DFT results

r2SCAN+rVV10 predicts that Bi₂InAgBa (I4̄m2, No. 119) has an average net Bader charge per Ba atom of 1.30 e, an average net Bader charge per Ag atom of -0.11 e, an average net Bader charge per In atom of 0.34 e and an average net Bader charge per Bi atom of -0.76 e.
r2SCAN+rVV10 predicts that ZrZnCs₂S₄ (Fddd, No. 70) has a Zn quadrupolar coupling magnitude of 7.05 MHz, a highest pure quadrupole resonance frequency of zinc of 2.11 MHz, an EFG Vzz (Zr) of -3.65 ×10²¹ V/m², an EFG asymmetry parameter η at the Zr site of 0.58, a Zr quadrupolar coupling magnitude of 15.5 MHz and a highest pure quadrupole resonance frequency of zirconium of 4.41 MHz.
r2SCAN+rVV10 gives Mo2SeS3 (P-6m2) a compression modulus of 56 GPa.
r²SCAN predicts that SnPr₂S₅ (Pbam, No. 55) (temperature: 300 K) has an ω at 50% κph accumulation (100 nm grains) of 70 1/cm and an ω at 90% κph accumulation (100 nm grains) of 162 1/cm.
r²SCAN predicts that CaLaSi2 (Pmc21) has an elastic stiffness C44 of 37.8 GPa, an elastic stiffness C55 of 58.1 GPa and an elastic stiffness C66 of 40.4 GPa.
r2SCAN+U gives double perovskite MnNiLu₂O₆ an electron density-of-states effective mass of 3.2 mₑ, a CB effective density of states at 300 K of 1.5e+20 cm⁻³, a gap to the next-higher conduction band in the same spin channel of 0.00 eV, an energy of the opposite-spin conduction band minimum above the CBM of 0.78 eV, a mh* of 3.4 mₑ and a valence band DOS mass of 3.2 mₑ.
HSE predicts that Sn₂K₂Ge₂O₇ (P3̄m1, No. 164) has a theoretical bandgap of 3.3 eV.
HSE predicts that NbTi₂MnO₈ (Cmmm, No. 65) has a theoretical bandgap of 2.7 eV.
r2SCAN+U gives Fe7O2F14 (P-1) an EFG Vzz (O) of -2.82 ×10²¹ V/m², an EFG asymmetry parameter η at the O site of 0.76, an O quadrupolar coupling magnitude of 1.74 MHz and a highest pure quadrupole resonance frequency of oxygen of 0.480 MHz.
r2SCAN with HSE06 band edges predicts that the point defect Cd_Ag in AgKO (I4/mmm, No. 139) (under the most favorable growth conditions for the defect) has a formation energy (charge +1, Fermi level at VBM) of -0.38 eV, a formation energy (charge 0, Fermi level at VBM) of 1.62 eV and a formation energy (charge -1, Fermi level at VBM) of 4.31 eV.
r2SCAN+rVV10 predicts that ZrWTe4 (P-1) has a cell volume per atom of 29 Å^3/atom.
r²SCAN predicts that the (100) surface of CoS2 (Pa-3) (ending in S over Co) has a γ_surf of 0.5 J m-2.
r2SCAN+rVV10 predicts that a film of TiN(001) on Si₃N₄(101̄0) (β-silicon nitride structure) (remark: this method failed its lab check) has a W_sep of 1.89 J m-2, an adhesion work (no more than twice the surface energy of the metal) of 1.89 J m-2 and an equilibrium wetting angle θeq of 86 °.
r²SCAN predicts that TiCoS₂ (Pnma, No. 62) has a Ti quadrupolar coupling magnitude of 27.4 MHz and a highest pure quadrupole resonance frequency of titanium of 5.75 MHz.
r²SCAN gives TaO₅As (Pnma, No. 62) an enthalpy of formation of -2.2 eV atom⁻¹.
Measurements on WCaSr2O6 (P21/c) find a volume of 13.84 Å³/atom (293 K, diffraction). r²SCAN predicts that tetragonal double perovskite WCaSr₂O₆ has a cell volume per atom of 14 Å^3/atom.